According to r2SCAN+rVV10, the (0001) facet of potassium silicide KSi2 in P-3m1 has a work function of 1.82 eV. At the r2SCAN level, the yttrium manganese ruthenium silicide YMnRuSi2 in I-4m2 shows an interband ε2 (0.5 eV) of 17, an interband ε2 (0.75 eV) of 20, an interband ε2 (1 eV) of 21, an interband ε2 (1.25 eV) of 30, an interband ε2 (1.5 eV) of 24 and an interband ε2 (2 eV) of 21. According to r2SCAN, intermetallic ZrRh6Al5 in Cmmm has an absorption of a small sphere in water (400 to 700 nm) of 14 μm²/μm³ and an absorption of a small sphere in water (700 to 1350 nm) of 5.9 μm²/μm³. At the HSE06 level, the point defect Si_Ga in yttrium gallium garnet (Y3Ga5O12) (crystallographic site 24d, x/a = 0.38, y/b = 0, z/c = 0.25) shows a transition level above valence band (+1/0) of 5.32 eV and a transition level below conduction band (+1/0) of 0.03 eV. According to r2SCAN+rVV10, orthorhombic Sb2S3(100) on top of hexagonal ZnO(11-20) has a work of separation of 0.768 J/m², a shortest distance across of 2.08 Å and an interface dipole of 0.374 eV. At the r2SCAN level, F3Pu2Te in C2/m shows an energy of formation of -3.26 eV per atom. According to MVS, the tin sulfide Sn6S5 in C2/m (-1.6% uniaxial deformation along [001]) has a density of states within about 0.4 eV of the Fermi level of 0.249 states/eV per atom. At the r2SCAN level, κ-CoHf9Mo4 shows a theoretical band gap with spin-orbit coupling of 0.00 eV. According to HSE06, intermetallic Mg2YFe2 in I4/mmm has a net moment of 1.03 μB per atom. At the HSE06 level, α-silver gallium oxide in R-3m shows a theoretical smallest direct gap of 3.422 eV. When AgGaO2 (β, Pna21) is measured, the band gap is 2.1 eV. According to PBEsol, Zn2HfO4 in C2/m has a bulk modulus of 114 GPa. At the r2SCAN level, the (100) facet of barium iron nitride Ba2Fe2N3 in Cmce (top layer a half-occupied layer of Ba, then Fe2N3) shows a work function of 1.74 eV. According to HSE06, the strontium cerium neptunium nitride Sr3Ce3NpN8 in R-3m has a theoretical band gap of 2.36 eV. At the r2SCAN level, the scandium zirconium niobium nitride Sc3Zr2NbN6 in C2/m shows an elastic constant (C44) of 177 GPa, an elastic constant (C55) of 177 GPa, an elastic constant (C66) of 170 GPa, an elastic constant (C15) of -21.7 GPa, an elastic constant (C25) of 21.9 GPa and an elastic constant (C35) of 2.0 GPa. According to r2SCAN, S on O's site next to interstitial O in monoclinic HfO2 in P21/c (remark: S_O–O_i(0) has rearranged away from the named sites) has a transition level above valence band (0/-2) of 2.38 eV. According to r2SCAN, the point defect V_Sb× in Sb2Si2Tm5 in Cmce (Sb-rich limit) has a unrelaxed formation energy of 4.01 eV. At the r2SCAN level, the indium aluminum nitride In2AlN3 in Cmc2_1 shows a mean electron mass of 0.16 electron masses. According to r2SCAN, NaO14Sb2Sm3Ti2 in C2/m (remark: 4f levels left out) has an energy above hull of 0.0 meV/atom, a density of 6.29 g/cm³ and a formation energy with spin-orbit coupling of -2.929 eV/atom. At the HSE06 level, the cesium potassium vanadium bromide Cs3KV2Br9 in C2/m shows a sizes of the largest moments within atomic spheres (V) of 2.50 μB. At the r2SCAN with HSE06 band edges level, the point defect S_O in BaO6Te2 in Cmcm (Wyckoff 4c, x = 0, y = 0.73, z = 0.25) (remark: further charges may be stable) shows a unpaired electrons (charge +2) of 0.00, a unpaired electrons (charge +1) of 1 and a unpaired electrons (charge 0) of 0.00. According to r2SCAN, the (11-20) facet of tantalum molybdenum gallium carbide Ta3MoGa2C2 in P3m1 (t_film = 6.2 Å) has a mean distance to the nearest neighbour of 2.215 Å, a distance between the film's outermost nuclei of 4.760 Å and a shortest distance between two atoms of 1.995 Å. According to PBEsol, ordered Cs0.5Rb0.5VN2 in F-43m (-2% uniaxial deformation along [110]) has a theoretical smallest direct gap of 0.541 eV. At the r2SCAN+U+rVV10 level, Cl3CrFRb2 in Immm shows an electrons per atom (filled shells, Rb 4p) of 6.0, a band centre from the valence band top (filled shells, Rb 4p) of -11.28 eV, an electrons per atom (filled shells, Cr 3d) of 4.4, a band centre from the valence band top (filled shells, Cr 3d) of -2.32 eV, an electrons per atom (filled shells, Cl 3p) of 5.7 and a band centre from the valence band top (filled shells, Cl 3p) of -3.92 eV. According to r2SCAN+rVV10, chalcopyrite copper gallium telluride has a bulk over shear modulus of 2.04, a longitudinal sound speed of 3.99 km/s, a transverse sound speed of 2.17 km/s, a mean sound speed of 2.42 km/s, a Debye temperature of 241 K and a minimum lattice thermal conductivity of 0.52 W/(m K). In experiments on it, the longitudinal speed of sound is 3.98 km/s (roughly, by ultrasonic pulses), the transverse speed of sound is 2.072 km/s, the mean speed of sound is 2.364 km/s (polycrystal, 295 K, ultrasonic pulse-echo) and the Debye temperature is 183 K (chalcopyrite). According to r2SCAN+rVV10, 119Sn Mössbauer spectroscopy of AsBiSSn in Pmm2 has an isomer shift against CaSnO3 or SnO2 (Sn) of 3.39 mm/s, a quadrupole splitting (Sn) of 1.02 mm/s, a field gradient Vzz (Sn) of -12.2 ×10²¹ V/m² and a field gradient's asymmetry (Sn) of 0.23. At the r2SCAN+rVV10 level, the potassium lithium indium chloride KLiInCl3 in P2_1/m shows an electrons per atom (filled shells, K 3p) of 6.0, a band centre from the valence band top (filled shells, K 3p) of -12.62 eV, an electrons per atom (filled shells, In 5s) of 1.8, a band centre from the valence band top (filled shells, In 5s) of -1.92 eV, an electrons per atom (filled shells, In 5p) of 0.9 and an electrons per atom (filled shells, Cl 3p) of 5.7. According to r2SCAN with hybrid band edges, amorphous Be0.9Ti0.1O1.1 on 4H-SiC (remark: a learned potential made the glass; this method failed a lab check: barrier for electrons) has an electron barrier of 1.042 eV. According to r2SCAN, intermetallic SrCa8Ir2 in C2/m has an absorption of a small sphere in water (400 to 700 nm) of 40 μm²/μm³ and an absorption of a small sphere in water (700 to 1350 nm) of 8.2 μm²/μm³. At the r2SCAN level, HfO9Se3 in Cc shows a theoretical least direct gap of 4.32 eV and a theoretical band gap with spin-orbit coupling of 4.30 eV. At the r2SCAN+rVV10 level, the cadmium indium tin antimonide CdIn2SnSb4 in I-42m shows a net moment of 0.00 μB per atom. According to r2SCAN, V2NiSb2 in P-6m2 has a lead of the best altermagnetic order over the best other of -41.6 meV per magnetic atom. According to r2SCAN, intermetallic BaMg2Ag2Ga2 in R-3m has a width of hyperbolic range of 0.00 eV and a mean interband ε2 from 800 to 2500 nm of 31.